Simulation summary

Q: What does DFT-r2SCAN give for Ta₂Ni₃P in P6₃/mmc?
A: The formation energy from the elements is -0.49 eV/atom.

Q: What does r2SCAN+rVV10 give for Rb₂LaNb₂O₇Cl in P4/mmm?
A: The formation energy from the elements is -3.00 eV/atom.

Task: estimate the DFT-PBE result for Pb₃STe₂ in P3̄m1.
Answer: formation energy from the elements -0.44 eV/atom

Task: estimate the r2SCAN+rVV10 result for Cs2CrTiCl6 in C2/m.
Answer: formation energy from the elements -2.02 eV/atom

Q: What does DFT-r2SCAN give for LiAlSi₃O₈ in P4̄?
A: The formation energy from the elements is -2.98 eV/atom.

Q: What does AM05 give for rock-salt ZrN?
A: The formation energy from the elements is -2.09 eV/atom.
In experiments on ZrN (Fm-3m), the formation enthalpy is -365.3 kJ/mol (298 K, NIST-JANAF thermochemical tables).

Q: What does optB86b-vdW give for Pb₂SnIF₅ in P4mm?
A: The formation energy from the elements is -2.13 eV/atom.

Q: What does r2SCAN+rVV10 give for SnICl in Pnma?
A: The formation energy from the elements is -0.89 eV/atom.

Q: What does DFT-r2SCAN give for Sc₂CO in R3̄m?
A: The formation energy from the elements is -2.13 eV/atom.

Task: estimate the r2SCAN+rVV10 result for AgHg₂O₂Cl in P6₂22.
Answer: formation energy from the elements -0.47 eV/atom

Task: estimate the r2SCAN+U result for Na2Co5I12 in P2/m.
Answer: formation energy from the elements -0.52 eV/atom

Task: estimate the r2SCAN+rVV10 result for Pb₂PtI₆ in C2/m.
Answer: formation energy from the elements -0.45 eV/atom

Q: What does rev-vdW-DF2 give for ZrSiC₂ in R3m?
A: The formation energy from the elements is -0.02 eV/atom.

Q: What does DFT-r2SCAN give for YZn₃P₃ in R3m?
A: The formation energy from the elements is -0.75 eV/atom.

Task: estimate the DFT-r2SCAN result for Bi₃O₃(OH)F₂ in P1 (nonmagnetic calculation).
Answer: formation energy from the elements -1.59 eV/atom

Q: What does r2SCAN+rVV10 give for V₂Ni₃Sb₃ in Imm2?
A: The formation energy from the elements is -0.25 eV/atom.